First-principles data

At the r2SCAN+U level, BaTi3(BO3)4 (No. 5) shows a vibrational entropy (50 K) of 16 J/(mol K), a vibrational entropy (100 K) of 68 J/(mol K), a vibrational entropy (200 K) of 194 J/(mol K), a vibrational entropy (298 K) of 306 J/(mol K), a vibrational entropy (600 K) of 568 J/(mol K) and a vibrational entropy (1000 K) of 798 J/(mol K). At the DFT (r2SCAN) level, hafnium zirconium carbide (Hf2ZrC2) (No. 166) shows a vibrational entropy (50 K) of 8.0 J/(mol K), a vibrational entropy (100 K) of 32.0 J/(mol K), a vibrational entropy (200 K) of 77.5 J/(mol K), a vibrational entropy (298 K) of 114.0 J/(mol K), a vibrational entropy (600 K) of 190.5 J/(mol K) and a vibrational entropy (1000 K) of 251.5 J/(mol K). At the DFT (r2SCAN) level, cadmium oxide (CdO) (No. 223) shows a lowest optical phonon at the zone centre (negative if imaginary) of 46.34 cm⁻¹, a mean linear thermal expansion coefficient at 300 K of -0.403 10⁻⁶/K, a mean Grüneisen parameter at 300 K of -0.060, a heat capacity at constant pressure at 300 K of 42.54 J/(mol K) and an entropy at 298.15 K of 59.02 J/(mol K). When CdO (B1, Fm-3m) is measured, the heat capacity is 43.43 J/(mol K) (298 K). When CdO (Fm-3m) is measured, the linear thermal expansion coefficient is 14.33 10⁻⁶/K (305 to 1005 K) and the standard entropy is 54.8 J/(mol K) (298.15 K, evaluated compilation). At the PBEsol+DMFT level, La3PdAl3Si2 (P-62m) shows an electronic heat capacity coefficient γ of 8.559 mJ/(mol K²).